Simulation summary

## rhombohedral Fe4Co8Ga3Ge (R-3m)
DFT (r2SCAN) results
bulk resistivity times mean free path along the axis where the product is largest: 15.4 ×10⁻¹⁶ Ω m²
degree of spin polarization of the current: 97 %

## K2Zn3S4 (Ibam)
DFT (r2SCAN) results
effective mass of electrons: 0.29 m_0

## triclinic Ti3NbIr (P-1)
DFT (r2SCAN) results
density of states at the Fermi energy including spin-orbit interaction: 1.02 per eV per atom
SOC-corrected cohesive energy: 5.77 eV/atom

## orthorhombic K2Cu2ZrTe4 (C222)
r²SCAN+rVV10 results
unsigned quadrupole coupling constant (QCC) of Zr: 12.4 MHz
highest-frequency Zr NQR line: 3.72 MHz
electric field gradient Vzz at Te: 16.6 ×10²¹ V/m²
EFG asymmetry parameter η at the Te site: 0.78

## SnSiO4 (P2/c)
PBE0 results
calculated bandgap: 5.3 eV

## rhombohedral BaSrAsI (R3m)
r²SCAN+rVV10 results
calculated bandgap: 1.6 eV

## CaAgCuF6 (P-31c)
r²SCAN shifted to the HSE06 gap results
static index of refraction (electronic only): 2.36
high-frequency dielectric constant: 5.56
index of refraction at 589 nm: 0.47
optical birefringence (λ → ∞): 0.070
Δn(589 nm): 0.317
E_onset (direct absorption, α = 1/μm): 1.37 eV

## Na2ZrSe3 (C2/m)
DFT (r2SCAN) results
mean vibrational wavenumber of the Na sublattice: 150 cm⁻¹
mean vibrational wavenumber of the Zr sublattice: 139 cm⁻¹
mean vibrational wavenumber of the Se sublattice: 134 cm⁻¹

## tetragonal Fe2ZnGa (P4/mmm)
DFT (r2SCAN) results
shear modulus of elasticity: 43.3 GPa
modulus of elasticity in tension: 118 GPa
Poisson ratio (ν): 0.36
D_calc: 8.02 g/cm^3
bulk modulus: 139 GPa
universal elastic anisotropy index: 14

## monoclinic Ca4RhSn (C2/c)
DFT (r2SCAN) results
D_calc: 3.52 g/cm^3

## trigonal ordered MgTe0.8Se0.2 (P3m1), (11-20)-oriented surface, outermost layer Mg5Te4Se, subsurface Mg5Te4Se, from the bulk band edges
r²SCAN+rVV10 results
VBM depth below vacuum: 6.0 eV

## monoclinic Nb2PtSe6 (C2/m)
r²SCAN+rVV10 results
elastic constant C44: 20.9 GPa
elastic constant C55: 15.7 GPa
elastic constant C66: 10.9 GPa
elastic constant C15: 4.4 GPa
elastic constant C25: 2.1 GPa
elastic constant C35: 13.3 GPa

## CsKIn2Cl4 (P2/m)
hybrid DFT (HSE06) results
calculated bandgap: 3.1 eV

## monoclinic B4C (Cm), (11-1)-oriented surface
DFT (r2SCAN) results
remark: may be polar
surface energy: 3.5 J/m2

## La3CoAl3Si2, film with its surfaces parallel to the (10-10) planes, thickness: approx. 12 Å, indexing: ordered cell, substitution: Lu for outermost La
hybrid DFT (HSE06) results
calculated bandgap: 0.0 eV

## dolomite-type MgSn(BO3)2, (10-14)-oriented surface, outermost layer 2 O, subsurface MgSnB2O2
DFT (r2SCAN) results
E − E_VBM of occupied surface states: 1.06 eV
lowest empty surface level below the bottom of the conduction band: 0.51 eV
direction-averaged surface stress (tensile positive): 1.7 N/m

## cubic Ag3PO4 (P-43n), (001) biaxial strain, ε∥ = +2.25%, ε⊥ = 0
hybrid DFT (HSE06) results
threshold energy for strong absorption (10 per micrometer): 5.060 eV
R at 589 nm: 8.435 %
index of refraction at 589 nm: 1.819
extinction coefficient k at 589 nm: 0.009
index of refraction at 193 nm: 2.116
extinction coefficient k at 193 nm: 0.485
experiment: unstrained Ag3PO4 (P-43n): refractive index 1.975 (powder, at 589 nm, grain immersion in index oils)

## monoclinic Fr2Na3I2Br3 (C2/m)
r²SCAN+SOC results
cell volume per atom: 40 Å3/atom

## tetragonal BaPt3Ga4 (P4/mmm)
DFT (r2SCAN) results
calculated fundamental gap including spin–orbit effects: 0.00 eV

## trigonal BaCa2As2 (P-3m1)
hybrid DFT (HSE06) results
calculated bandgap: 2.0 eV

## orthorhombic NaAlP2S6 (Fdd2)
DFT (r2SCAN) results
shear modulus of elasticity: 13 GPa
modulus of elasticity in tension: 34 GPa

## monoclinic Cs3CeSb2Te6 (C2/m)
hybrid DFT (HSE06) results
calculated bandgap: 2.0 eV

## tetragonal TeO2(100) deposited on fcc Ni(100)
r²SCAN+rVV10 results
remark: an idealized interface; this method failed its lab check
ion-relaxed inverse interfacial capacitance Ci⁻¹: -0.7 m²/F
relaxed-ion EOT penalty: -0.2 Å

## orthorhombic RbSrTiF6 (Imma)
r²SCAN+U results
local magnetic moment on Ti: 0.71 μB